Pd3Ag4Bi (space group I4/mmm) was studied in r2SCAN, where its G equals 25.6 GPa, its Young's modulus E equals 71.3 GPa, its Poisson's coefficient ν equals 0.39, its ρ equals 11.3 g/cm3, its bulk modulus of elasticity equals 112 GPa and its universal anisotropy index A^U equals 0.77.
RhNi₂Ca₄C₅ (space group C2/m, no. 12) was studied in r2SCAN, where its G equals 31 GPa and its Young's modulus E equals 83 GPa.
ZrSrGe₂O₇ (space group C2, no. 5) was studied in r2SCAN, where its G equals 52.0 GPa, its Young's modulus E equals 136 GPa, its Poisson's coefficient ν equals 0.31, its ρ equals 4.72 g/cm3, its bulk modulus of elasticity equals 113 GPa and its universal anisotropy index A^U equals 1.3.
Pb₂K₂Ge₂O₇ (space group P3̄, no. 147) was studied in r2SCAN+rVV10, where its G equals 26 GPa and its Young's modulus E equals 66 GPa.
Within r2SCAN, GdHg (space group Pm-3m) is found to have a G of 25.2 GPa, a Young's modulus E of 67.4 GPa, a Poisson's coefficient ν of 0.34, a ρ of 11.4 g/cm3, a bulk modulus of elasticity of 68.1 GPa and a universal anisotropy index A^U of 0.83.
Zr9O2N4 (space group P-3c1) was studied in r2SCAN, where its G equals 119 GPa, its Young's modulus E equals 299 GPa, its Poisson's coefficient ν equals 0.25, its ρ equals 6.97 g/cm3, its bulk modulus of elasticity equals 199 GPa and its universal anisotropy index A^U equals 0.02.
Ba2Ag2TeSeF2 (space group P4mm) was studied in r2SCAN, where its G equals 21.4 GPa, its Young's modulus E equals 56.1 GPa, its Poisson's coefficient ν equals 0.31, its ρ equals 6.41 g/cm3, its bulk modulus of elasticity equals 48.2 GPa and its universal anisotropy index A^U equals 0.76.
Rh₄FeGe₂ (space group R3̄m, no. 166) was studied in r2SCAN, where its G equals 84 GPa and its Young's modulus E equals 221 GPa.
V₂PO₄F (space group I4₁/amd, no. 141) was studied in r2SCAN+U, where its G equals 66 GPa and its Young's modulus E equals 171 GPa.
Within r2SCAN+U, V₄Cs₂O₉ (space group I4̄2d, no. 122) is found to have a G of 20.2 GPa, a Young's modulus E of 52.3 GPa, a Poisson's coefficient ν of 0.30, a ρ of 4.06 g/cm3, a bulk modulus of elasticity of 41.6 GPa and a universal anisotropy index A^U of 1.2.
w-BN was studied in r2SCAN, where its G equals 405 GPa, its Young's modulus E equals 903 GPa, its Poisson's coefficient ν equals 0.12, its ρ equals 3.49 g/cm3, its bulk modulus of elasticity equals 392 GPa and its universal anisotropy index A^U equals 0.09. In experiments on BN (P63mc), the density is 3.48 g/cm³ (wurtzite, 300 K) and the bulk modulus is 375 GPa (synchrotron powder diffraction in a diamond anvil cell to 66 GPa). In experiments on BN (cubic, F-43m), the shear modulus is 409 GPa (isotropic average) and the Poisson's ratio is 0.15. In experiments on BN (α, P63/mmc), the Young's modulus is 33.73 GPa (ceramic, 298 K, hot-pressed, perpendicular to pressing direction).
UCo4B (space group P6/mmm) was studied in r2SCAN, where its G equals 81.7 GPa, its Young's modulus E equals 213 GPa, its Poisson's coefficient ν equals 0.30, its ρ equals 11.2 g/cm3, its bulk modulus of elasticity equals 179 GPa and its universal anisotropy index A^U equals 0.05.
Within r2SCAN, YBi7Ti6O24 (space group P1) is found to have a G of 55 GPa and a Young's modulus E of 138 GPa.
Within r2SCAN+rVV10, MgLiCsS₂ (space group I4̄m2, no. 119) is found to have a G of 20.3 GPa, a Young's modulus E of 50.0 GPa, a Poisson's coefficient ν of 0.23, a ρ of 3.11 g/cm3, a bulk modulus of elasticity of 30.5 GPa and a universal anisotropy index A^U of 0.40.
Within r2SCAN+rVV10, AcBr₃ (space group P6₃/m, no. 176) is found to have a G of 15 GPa and a Young's modulus E of 39 GPa.
Zr₂CN (space group I4₁/amd, no. 141) was studied in r2SCAN, where its G equals 184 GPa and its Young's modulus E equals 442 GPa.